DFT results

When Li<sub>2</sub>ZnW<sub>2</sub>O<sub>8</sub> (space group P-1, No. 2) is calculated with r2SCAN, the 50 K vibrational entropy is 16 J/(mol K), the 100 K vibrational entropy is 57 J/(mol K), the 200 K vibrational entropy is 153 J/(mol K), the 298 K vibrational entropy is 239 J/(mol K), the 600 K vibrational entropy is 429 J/(mol K) and the 1000 K vibrational entropy is 585 J/(mol K).
When cinnabar (HgS) (space group P3221) is calculated with r2SCAN+rVV10, the 50 K vibrational entropy is 19.8 J/(mol K), the 100 K vibrational entropy is 39.4 J/(mol K), the 200 K vibrational entropy is 66.2 J/(mol K), the 298 K vibrational entropy is 84.2 J/(mol K), the 600 K vibrational entropy is 117.8 J/(mol K) and the 1000 K vibrational entropy is 143.0 J/(mol K). Experimentally, it has a standard entropy of 82.4 J/(mol K) (298.15 K, evaluated compilation).